At the r2SCAN meta-GGA level, tetragonal V3MoCr2 [P4/mmm] shows a formation energy of 0.0 eV per atom.
At the r2SCAN meta-GGA level, monoclinic Mn2FeGa3 [C2/m] shows a formation energy of -0.2 eV per atom.
According to HSE06 hybrid DFT, trigonal NaLaNiCuAs2 [P3m1] ((1,1) superlattice) has a formation energy of -0.8 eV per atom.
According to HSE06 hybrid DFT, tetragonal MnPt3Ni4 [P4/mmm] (remark: not the ground state; doubtful: it includes the strain energy of another functional's geometry) has a formation energy of -0.3 eV per atom.
Experimentally, ScCo2 (Fd-3m) has a formation enthalpy of -97.5 kJ/mol, or -0.337 eV per atom (by direct synthesis calorimetry). According to r2SCAN meta-GGA, ScCo2 [P63/mmc] has a formation energy of -0.3 eV per atom.
At the r2SCAN+rVV10 level, orthorhombic NiTiF8 [Cmm2] (without spin polarization) shows a formation energy of -2.6 eV per atom.
At the r2SCAN+U level, orthorhombic KCuZrF7 [Cmcm] shows a formation energy of -3.3 eV per atom.
At the r2SCAN meta-GGA level, monoclinic AuSn2P3 [Cc] shows a formation energy of 0.0 eV per atom.